Computed values

formula; symmetry; case; measured; method; average volume per atom [A^3/atom]
Ag3OF2; Pnma; -; -; r2SCAN; 13.7
Cs2LiAlH6; P-3m1; -; -; r2SCAN; 16.2
PbSnTe2; P-1; C2/m ordering; -; rev-vdW-DF2; 32.9
B7N6Sb; R3m; -; -; mBEEF; 7.6
MnPt5; Cmmm; -; -; PBEsol; 14.7
Ba2SrNBi; P4/mmm; -; -; PET-MAD-S 1.6+D3(BJ) (machine-learned potential); 31.3
alpha-beryllium chloride; -; -; volume = 22.58 Å³/atom (diffraction); r2SCAN; 23.7
Hf3TiSb2P2; P3m1; -; -; r2SCAN; 19.9
SrSc2O4; P21/m; -; -; r2SCAN; 14.4
HfTaSi; Ima2; -; -; r2SCAN; 17.1
CuAu-ordered Ga2PAs; -; (001) in-plane biaxial strain of +2%; -; PET-OMat-S (machine-learned potential); 22.8
KEu(NH2)3; P2_1/c; -; -; r2SCAN; 12.1
NaGdSe2; R-3m; -; -; HSE06; 26.2
Nb2PdPt9; P4/mmm; -; -; r2SCAN; 15.5
cubic thallium(I) hexafluorosilicate; -; -; -; PBEsol; 16.5
Ti2Co8Zn3InGa2; I4/mmm; -; -; r2SCAN; 12.1
TaIr2Co; Ama2; -; -; HSE06; 13.8
WNi7; P-6m2; uniaxially strained by +1.5% along [1-100]; -; PBEsol; 11.0
InSiS3; R-3; -; -; r2SCAN+rVV10; 21.7
K3Sb (potassium antimonide); P6_3/mmc; -; volume = 42.02 Å³/atom (diffraction); HSE06+D3; 39.4
Ga2AlPAs2; P3m1; at 2 GPa; -; GFN1-xTB (tight binding); 22.1
Y4PdAl; F-43m; -; -; r2SCAN; 26.3
Ag12Au3Sn; P4/mmm; -; -; r2SCAN; 17.7
Sc3Ag2Ga; P4/mmm; -; -; r2SCAN; 19.5